Computed values

Calculations on Cd7AgPt2 (space group R-3m) with r2SCAN yield a net spin moment of 0.0 Bohr magnetons per atom.
With rev-vdW-DF2, we obtain for S (space group R-3) a net spin moment of 0.0 Bohr magnetons per atom.
With r2SCAN, we obtain for TiZr3O8 (space group Fmm2) a net spin moment of 0.0 Bohr magnetons per atom.
Calculations on Fr2Rb2OBr2 (space group P-62m) with r2SCAN+rVV10 yield a net spin moment of 0.0 Bohr magnetons per atom.
With HSE06, we obtain for Cs2GeF6 (space group Fm-3m) a net spin moment of 0.0 Bohr magnetons per atom.
Calculations on ilmenite-type LiAsO3 (space group R-3) with r2SCAN yield a net spin moment of 0.0 Bohr magnetons per atom.
Calculations on HfC2N4 (space group P42/mnm) with PBE yield a net spin moment of 0.0 Bohr magnetons per atom.
Calculations on K2BaMo2O8 (space group R-3m) with r2SCAN yield a net spin moment of 0.0 Bohr magnetons per atom.
With HSE06, we obtain for Cu2SnTe3 (space group Cc) a net spin moment of 0.0 Bohr magnetons per atom.
With r2SCAN+rVV10, we obtain for ZrCl (space group R-3m) a net spin moment of 0.0 Bohr magnetons per atom.
Calculations on Rb2SCl6 (space group Fm-3m) with r2SCAN+rVV10 yield a net spin moment of 0.0 Bohr magnetons per atom.
With r2SCAN, we obtain for PbRb2F6 (space group P-3m1) a net spin moment of 0.0 Bohr magnetons per atom.
Calculations on FeRbO2 (space group P212121) with r2SCAN yield a net spin moment of 0.0 Bohr magnetons per atom.
With r2SCAN, we obtain for Ir6CeB5 (space group P-6) a net spin moment of 0.1 Bohr magnetons per atom.
Calculations on TiMoBC (space group Cmcm) with PBE yield a net spin moment of 0.0 Bohr magnetons per atom.
Experimentally, PrAlGe (I41md) has a saturation moment per atom of 0.8167 μB (along c, 2 K, saturation magnetization). With LDA, we obtain for PrAlGe (space group I41md) a net spin moment of 0.7 Bohr magnetons per atom.
With r2SCAN, we obtain for PbIn2Li3 (space group P-3m1) a net spin moment of 0.0 Bohr magnetons per atom.
With r2SCAN, we obtain for CaThSc2Si2 (space group P21/m) a net spin moment of 0.4 Bohr magnetons per atom.
With r2SCAN+rVV10, we obtain for TiBaSe3 (space group Cmc21) a net spin moment of 0.0 Bohr magnetons per atom.
With r2SCAN+rVV10, we obtain for AlNa3F6 (space group R-3) a net spin moment of 0.0 Bohr magnetons per atom.
Calculations on HgCa2Sr2 (space group I4/mmm) with r2SCAN yield a net spin moment of 0.0 Bohr magnetons per atom.
With r2SCAN, we obtain for Ca3(BO3)As (space group R-3c) a net spin moment of 0.0 Bohr magnetons per atom.
With r2SCAN, we obtain for Ti5Hf7Sb4As2 (space group Amm2) a net spin moment of 0.1 Bohr magnetons per atom.
With r2SCAN+rVV10, we obtain for InBiTe3 (space group R-3m) a net spin moment of 0.0 Bohr magnetons per atom.